trigonal Li2In2Sn (space group P-3m1); r2SCAN+rVV10; volume: 21 Å³ per atom
hafnon (hafnium orthosilicate), +0.5% axial strain in the [001] direction; AM05; volume: 11 Å³ per atom [observed: unstrained HfSiO4 (I41/amd): volume 10.73 Å³/atom (diffraction)]
mu-Nb7Co6; r²SCAN; volume: 14 Å³ per atom
orthorhombic CuNiPt2O6 (space group Cmmm); r2SCAN+U; volume: 11 Å³ per atom